First-principles data

compound, space group, case, theory, remark, result, experiment
Ta2VFe3, P63/mmc, -, PBEsol+DMFT, -, electronic heat capacity coefficient γ 29.532 mJ/(mol K²), -
Ag2 Br8 Na1 Ru1, P2/m, -, r2SCAN+rVV10, -, energy above hull 10 meV/atom; cohesive energy 2.76 eV/atom; states at Fermi level 0.47 per eV per atom; unenhanced Sommerfeld coefficient 13.3 mJ/(mol K²); density 5.05 g/cm³, -
F6 Ru1 Sr1, P1̄, -, DFT-r2SCAN, -, vibrational entropy (50 K) 20.0 J/(mol K); vibrational entropy (100 K) 64.8 J/(mol K); vibrational entropy (200 K) 145.6 J/(mol K); vibrational entropy (298 K) 208.0 J/(mol K); vibrational entropy (600 K) 333.6 J/(mol K); vibrational entropy (1000 K) 432.0 J/(mol K), -
Al3 Ga2 Sb5, C2, -, PET-OMAD-S (machine-learned potential), -, lowest optical phonon at the zone centre (negative if imaginary) 67.75 cm⁻¹; mean linear thermal expansion coefficient at 300 K 4.500 10⁻⁶/K; mean Grüneisen parameter at 300 K 0.498; heat capacity at constant pressure at 300 K 232.3 J/(mol K); entropy at 298.15 K 352.2 J/(mol K), -
In1 Pt1 Rh1 Sc1, F4̄3m, -, PBEsol+DMFT, -, electronic heat capacity coefficient γ 7.108 mJ/(mol K²), -
B2 Ca2 Mg1 O6, C2/m, -, DFT-r2SCAN, -, vibrational entropy (50 K) 7 J/(mol K); vibrational entropy (100 K) 36 J/(mol K); vibrational entropy (200 K) 110 J/(mol K); vibrational entropy (298 K) 175 J/(mol K); vibrational entropy (600 K) 322 J/(mol K); vibrational entropy (1000 K) 450 J/(mol K), -
Pd1 Sb3 Zr2, P4̄m2, -, PBEsol+DMFT, -, electronic heat capacity coefficient γ 7.290 mJ/(mol K²), -
Rh1 Y2, C2/m, -, DFT-r2SCAN, -, energy above hull 34 meV/atom; cohesive energy 5.19 eV/atom; states at Fermi level 0.86 per eV per atom; unenhanced Sommerfeld coefficient 6.06 mJ/(mol K²); density 6.08 g/cm³, -
Y7C3OI6, Pmma, -, r2SCAN+rVV10, -, energy above hull 0.0 meV/atom; cohesive energy 5.32 eV/atom; states at Fermi level 0.24 per eV per atom; unenhanced Sommerfeld coefficient 9.5 mJ/(mol K²); density 5.10 g/cm³; formation energy with spin-orbit coupling -1.482 eV/atom, -
Co1 Fe7, I4/mmm, -, DFT-r2SCAN, -, energy above hull 5 meV/atom; cohesive energy 4.74 eV/atom; states at Fermi level 0.59 per eV per atom; unenhanced Sommerfeld coefficient 11.20 mJ/(mol K²); density 8.06 g/cm³, -
YNiSiN, P4/nmm, on the lattice of LaNiSiN, PBEsol+DMFT, -, electronic heat capacity coefficient γ 4.768 mJ/(mol K²), -
Nb1 Ru3 Sc2, Cmmm, -, DFT-r2SCAN, -, energy above hull 7 meV/atom; cohesive energy 6.19 eV/atom; states at Fermi level 0.28 per eV per atom; unenhanced Sommerfeld coefficient 3.96 mJ/(mol K²); density 8.35 g/cm³, -
Sc4CSe3, Cmmm, -, DFT-r2SCAN, -, energy above hull 19 meV/atom; cohesive energy 5.52 eV/atom; states at Fermi level 0.36 per eV per atom; unenhanced Sommerfeld coefficient 6.80 mJ/(mol K²); density 4.82 g/cm³, -
Al4 B6 O15, R3, -, "a learned potential, quasi-harmonic to first order, at constant pressure, without any electrons' part, on a structure that the potential relaxed and DFT didn't", -, heat capacity at constant pressure at 300 K by a learned potential 335 J/(mol K), -
As2 La1 Pd1, P4/nmm, -, DFT-r2SCAN, -, energy above hull 101 meV/atom; cohesive energy 4.46 eV/atom; states at Fermi level 0.90 per eV per atom; unenhanced Sommerfeld coefficient 8.52 mJ/(mol K²); density 7.48 g/cm³, -
MnSO₄ (manganese(II) sulfate), Pmn2₁, -, r2SCAN+U, -, isochoric heat capacity (50 K) 18.6 J/(mol K); isochoric heat capacity (100 K) 47.4 J/(mol K); isochoric heat capacity (200 K) 79.2 J/(mol K); isochoric heat capacity (298 K) 99.0 J/(mol K); isochoric heat capacity (600 K) 129.0 J/(mol K); isochoric heat capacity (1000 K) 141.0 J/(mol K), "MnSO4 (Cmcm): heat capacity = 100.5 J/(mol K) (298.15 K, evaluated compilation)"
Sn1 Tb1 Zn1, P6₃/mmc, -, DFT-r2SCAN, 4f levels left out, energy above hull 0.0 meV/atom; states at Fermi level 0.15 per eV per atom; unenhanced Sommerfeld coefficient 1.08 mJ/(mol K²); density 8.21 g/cm³; formation energy with spin-orbit coupling -0.700 eV/atom, -
IrAl2Si2, C2/m, -, "r2SCAN, harmonic, at constant volume", -, harmonic heat capacity at 298 K by r2SCAN 109.5 J/(mol K), -
Co1 V12, R3̄m, -, DFT-r2SCAN, -, energy above hull 101 meV/atom; cohesive energy 4.62 eV/atom; states at Fermi level 0.81 per eV per atom; unenhanced Sommerfeld coefficient 24.8 mJ/(mol K²); density 6.36 g/cm³, -
Au7 Ga5 Y1, Imm2, -, DFT-r2SCAN, -, energy above hull 97 meV/atom; cohesive energy 3.54 eV/atom; states at Fermi level 0.21 per eV per atom; unenhanced Sommerfeld coefficient 6.5 mJ/(mol K²); density 12.97 g/cm³; formation energy with spin-orbit coupling -0.297 eV/atom, -
C2 V2 W1, R3m, -, PBEsol+DMFT, -, electronic heat capacity coefficient γ 9.370 mJ/(mol K²), -
Ag2 Al1 Ti1, P4/mmm, -, PBEsol+DMFT, -, electronic heat capacity coefficient γ 13.040 mJ/(mol K²), -
hcp palladium (Pd), P6₃/mmc, -, DFT-r2SCAN, -, energy above hull 33 meV/atom; cohesive energy 4.07 eV/atom; states at Fermi level 1.37 per eV per atom; unenhanced Sommerfeld coefficient 3.23 mJ/(mol K²); density 11.75 g/cm³, "Pd (Fm-3m): cohesive energy = 3.89 eV per atom (tabulated as surface binding energy, taken equal to cohesive energy), density = 12 g/cm³ (near STP); Pd (phase not stated): Sommerfeld coefficient = 9.45 mJ/(mol K²) (zero field, at 0 K, low-temperature heat capacity)"
Mn5Co24, I-43m, -, DFT-r2SCAN, -, energy above hull 17 meV/atom; cohesive energy 4.53 eV/atom; states at Fermi level 0.78 per eV per atom; unenhanced Sommerfeld coefficient 53.1 mJ/(mol K²); density 8.52 g/cm³, -
Ge1 O6 Pd2, C2/m, -, r2SCAN+rVV10, -, vibrational entropy (50 K) 7.2 J/(mol K); vibrational entropy (100 K) 27.0 J/(mol K); vibrational entropy (200 K) 78.3 J/(mol K); vibrational entropy (298 K) 131.4 J/(mol K); vibrational entropy (600 K) 259.2 J/(mol K); vibrational entropy (1000 K) 367.2 J/(mol K), -
Ga4 Rh5 Sr2, Fmmm, -, DFT-r2SCAN, -, energy above hull 38 meV/atom; cohesive energy 4.53 eV/atom; states at Fermi level 0.47 per eV per atom; unenhanced Sommerfeld coefficient 12.2 mJ/(mol K²); density 7.71 g/cm³, -
Pd8In2P, P4/mmm, -, DFT-r2SCAN, -, energy above hull 6 meV/atom; cohesive energy 4.29 eV/atom; states at Fermi level 0.25 per eV per atom; unenhanced Sommerfeld coefficient 6.4 mJ/(mol K²); density 10.71 g/cm³, -
grumiplucite (Bi2HgS4), C2/m, -, r2SCAN+rVV10, -, vibrational entropy (50 K) 51.8 J/(mol K); vibrational entropy (100 K) 114.8 J/(mol K); vibrational entropy (200 K) 209.3 J/(mol K); vibrational entropy (298 K) 273.0 J/(mol K); vibrational entropy (600 K) 390.6 J/(mol K); vibrational entropy (1000 K) 478.8 J/(mol K), -
La5 Ni6, Cmmm, -, DFT-r2SCAN, -, energy above hull 9 meV/atom; cohesive energy 4.58 eV/atom; states at Fermi level 0.88 per eV per atom; unenhanced Sommerfeld coefficient 22.8 mJ/(mol K²); density 7.26 g/cm³, -
C1 Fe1 Y2, Immm, -, PBEsol+DMFT, -, electronic heat capacity coefficient γ 14.048 mJ/(mol K²), -
Au1 Ca4 Ge3, Pmm2, -, DFT-r2SCAN, -, energy above hull 50 meV/atom; cohesive energy 3.66 eV/atom; states at Fermi level 0.54 per eV per atom; unenhanced Sommerfeld coefficient 10.08 mJ/(mol K²); density 4.76 g/cm³; formation energy with spin-orbit coupling -0.741 eV/atom, -
Co5 Cu5 Y2, Pmmm, -, DFT-r2SCAN, -, energy above hull 54 meV/atom; cohesive energy 4.37 eV/atom; states at Fermi level 0.49 per eV per atom; unenhanced Sommerfeld coefficient 13.8 mJ/(mol K²); density 7.75 g/cm³, -